optB88-vdW+U run on MgHg2Se2Te (Imm2) finished: volume = 31.3 Å^3/atom
r²SCAN+rVV10 shifted to the HSE06 gap run on C10H16N2O4 (No. 4) finished: refractive index for 589 nm light polarised parallel to the b-axis = 1.62, n (λ = 589 nm, E at 18° to c) = 1.67, refractive index for 589 nm light polarised at an angle of 24° to the a-axis = 1.73
DFT-PBEsol run on CoSi2TaZr (No. 119) (remark: without LO-TO splitting) finished: top zone-centre optical mode = 518 1/cm
r²SCAN+rVV10 run on CsHoTe3Zn (No. 63), at 300 K finished: frequency at 50% cumulative lattice thermal conductivity for 100 nm grains = 36 1/cm, frequency at 90% cumulative lattice thermal conductivity for 100 nm grains = 86 1/cm
DFT (r2SCAN) run on Au3Ca2Ga4Sb (No. 115), 121Sb Mössbauer spectrum finished: antimony isomer shift referenced to InSb = -1.58 mm/s, signed quadrupole coupling constant (QCC) of Sb = 8.19 mm/s, electric field gradient V_zz at Sb = -18.7 ×10²¹ V/m², EFG asymmetry parameter η at the Sb site = 0.00
DFT (r2SCAN) run on O5Ta2 (No. 65), neutral Li interstitial, 28-atom cell finished: maximum atomic displacement in the host lattice = 0.103 Å
DFT-PBEsol run on AgAuO4Sr2 (No. 12) finished: VRH shear modulus G = 35.30 GPa, VRH-averaged elastic modulus E = 93.63 GPa, highest Gamma-point phonon wavenumber of the calculated cell = 556.8 1/cm, formation energy referenced to the C2/m phases of SrAuO2 and SrAgO2 = 22.59 meV/atom, ν_H = 0.326, polycrystalline longitudinal sound velocity = 4.308 km/s
PET-OMAD-S (machine-learned potential) run on Cu2Hg2MgSr (No. 164) finished: volume = 20.9 Å^3/atom
r²SCAN+rVV10 run on PdPtSe4 (No. 14) finished: unit-cell parameter a = 5.735 Å, cell length b = 5.875 Å, cell length c = 8.001 Å, density ρ = 7.607 g/cm3, ⟨d_NN⟩ = 2.414 Å, β (conventional cell) = 90.81 °
DFT-PBEsol run on L12 Fe3Ge, -1% uniaxial strain along [001] finished: volume = 11.5 Å^3/atom [experiment: unstrained Fe3Ge (P63/mmc): volume 12.21 Å³/atom (diffraction)]
r²SCANh run on AsBeK4P (No. 160) finished: computed direct band gap = 1.868 eV
r²SCAN+rVV10 run on LaSe3 (No. 63) finished: lightness (L*) = 83, a* = -4, CIELAB b* (+ yellow, − blue) = 26, metric chroma C*_ab = 26